compound, space group, method, result, lab value
orthorhombic LaNiSi3, "Cmmm, orthorhombic", r²SCAN, energy above hull 32 meV/atom; cohesive energy 5.15 eV/atom; states at Fermi level 0.27 per eV per atom; unenhanced Sommerfeld coefficient 3.25 mJ/(mol K²); density 5.24 g/cm³, -
W2Mo5, R-3m, r²SCAN, energy above hull 3 meV/atom; cohesive energy 6.30 eV/atom; states at Fermi level 0.50 per eV per atom; unenhanced Sommerfeld coefficient 8.26 mJ/(mol K²); density 12.79 g/cm³; formation energy with spin-orbit coupling 0.005 eV/atom, -
orthorhombic Hf2Ga3, "Fdd2, orthorhombic", r²SCAN, energy above hull 0.0 meV/atom; cohesive energy 4.81 eV/atom; states at Fermi level 0.42 per eV per atom; unenhanced Sommerfeld coefficient 4.95 mJ/(mol K²); density 10.83 g/cm³; formation energy with spin-orbit coupling -0.561 eV/atom, -
Ta4W2Mo3, P-3m1, r²SCAN, energy above hull 19 meV/atom; cohesive energy 7.34 eV/atom; states at Fermi level 0.53 per eV per atom; unenhanced Sommerfeld coefficient 11.25 mJ/(mol K²); density 15.33 g/cm³; formation energy with spin-orbit coupling -0.154 eV/atom, -
rhombohedral Ca2MnIr3, "R-3m, rhombohedral", r²SCAN, energy above hull 0.0 meV/atom; cohesive energy 5.29 eV/atom; states at Fermi level 0.75 per eV per atom; unenhanced Sommerfeld coefficient 10.56 mJ/(mol K²); density 11.05 g/cm³; formation energy with spin-orbit coupling -0.501 eV/atom, -
CsCu2Se2, I4/mmm, r²SCAN, energy above hull 0.0 meV/atom; cohesive energy 3.36 eV/atom; states at Fermi level 0.52 per eV per atom; unenhanced Sommerfeld coefficient 6.20 mJ/(mol K²); density 5.77 g/cm³, -
Cr2B, Pnma, r²SCAN, energy above hull 135 meV/atom; cohesive energy 4.54 eV/atom; states at Fermi level 0.67 per eV per atom; unenhanced Sommerfeld coefficient 4.77 mJ/(mol K²); density 6.68 g/cm³, "Cr2B (Fddd): Sommerfeld coefficient = 11.1 mJ/(mol K²) (from 2 to 10 K, from the heat capacity, on a polycrystal); Cr2B (phase not stated): density = 6.5 g/cm³"
tetragonal Hf3CrPt12, "P4/mmm, tetragonal", r²SCAN, energy above hull 1 meV/atom; cohesive energy 6.62 eV/atom; states at Fermi level 0.54 per eV per atom; unenhanced Sommerfeld coefficient 20.3 mJ/(mol K²); density 19.23 g/cm³; formation energy with spin-orbit coupling -0.919 eV/atom, -